Computed values

formula & space group & system & theory & remark & calculated energy gap [eV] & experimental value \\
\hline
monoclinic Br2 Ge2 O1 & C2/m & - & HSE06 & - & 3.4 & - \\
trigonal Cs1 I6 Mg1 Y1 & P312 & - & HSE06 & - & 4.2 & - \\
tetragonal Nb2 O7 Sr3 & I4/mmm & - & r2SCAN & - & 0.0 & - \\
triclinic Al1 Cd1 Cl4 & P-1 & - & HSE06 & - & 3.9 & - \\
orthorhombic B4 O7 Yb1 & Pmn2$_1$ & - & HSE06 & - & 4.9 & - \\
trigonal La1 Sb3 Y2 & P-3m1 & - & r2SCAN+rVV10 & - & 0.0 & - \\
monoclinic Ag2 Au4 Sn3 & C2/m & - & PBEsol & - & 0.0 & - \\
orthorhombic Fe3 Te2 & Ibam & - & HSE06 & - & 0.0 & - \\
orthorhombic Ba1 F5 In1 & P2$_1$2$_1$2$_1$ & - & HSE06 & - & 6.5 & - \\
tetragonal N2 O1 Zr2 & I4/mmm & - & PBEsol & - & 1.5 & - \\
tetragonal Ge1 O3 Ti1 & I4/m & - & HSE06 & - & 2.7 & - \\
tetragonal Cu1 Ru2 Sc3 & P4/mmm & lattice parameters set to Ti$_3$Ru$_2$Cu values & OFR2 & - & 0.0 & - \\
monoclinic Ge1 I4 V1 & C2/m & - & HSE06 & - & 2.6 & - \\
monoclinic ordered Ca$_2$Se$_{0.5}$S$_{2.5}$ & Cm & lattice parameters set to Ba$_4$SeS$_5$ values & AM05 & doubtful: a control may not isolate what it is meant to, or may not be quite as described & 1.9 & - \\
(100)-oriented monoclinic Au5 Hf1 surface & C2/m & slab thickness = 13.2 Å & HSE06 & - & 0.0 & - \\
monoclinic Cl4 F2 Os1 Tl2 & C2/m & - & HSE06 & - & 2.1 & - \\
monoclinic Ca5 N6 Si2 & C2/m & - & HSE06 & - & 3.7 & - \\
rhombohedral As4 Te3 & R-3m & (0001) in-plane biaxial strain of +2.4%, no out-of-plane cell relaxation & HSE06+D3(BJ) & - & 0.0 & - \\
trigonal Ag1 Ir2 Rh3 & P3m1 & - & PBEsol+SOC & - & 0.0 & - \\
monoclinic Al1 O8 Te2 V1 & P2$_1$/c & cell and ions relaxed in r2SCAN+rVV10 & PBE0 & - & 4.7 & band gap 2.9 eV (UV-vis diffuse reflectance) \\
ZrTiO4 & P2 & - & r2SCAN & - & 3.2 & ZrTiO4 (alloy, Pbcn): band gap 3.65 eV (diffuse reflectance at room temperature) \\
cubic Ga1 O6 Ru1 Sr2 & Pm-3m & - & HSE06 & - & 1.9 & - \\
La3YLu4O12 & Pm & - & HSEsol & - & 6.3 & - \\
cubic La1 Ni1 O6 Sr1 Ta1 & F-43m & - & r2SCAN+U & - & 3.4 & - \\
cubic La3 Ru1 Sr1 & Pm-3m & - & r2SCAN & - & 0.0 & - \\
rhombohedral As2 Ba1 O11 Ta2 & R-3m & - & r2SCAN & - & 3.3 & - \\
orthorhombic Li5 N4 Np1 & Immm & - & HSE06 & - & 1.8 & - \\
Ca4YbO(BO3)3 & Cm & - & r2SCAN & - & 0.9 & - \\
hexagonal Ca1 Cu1 Ge1 & P6$_3$/mmc & - & r2SCAN & - & 0.0 & - \\
monoclinic Mg2 S3 Se1 Zn2 & Pm & uniaxial strain ε = -1.6% along [010] & r2SCAN-L & - & 2.6 & - \\
cubic Ir1 Pt7 & Fm-3m & - & HSE03 & - & 0.0 & - \\
K3In2RhO6 & C2/m & - & HSE06 & - & 3.3 & - \\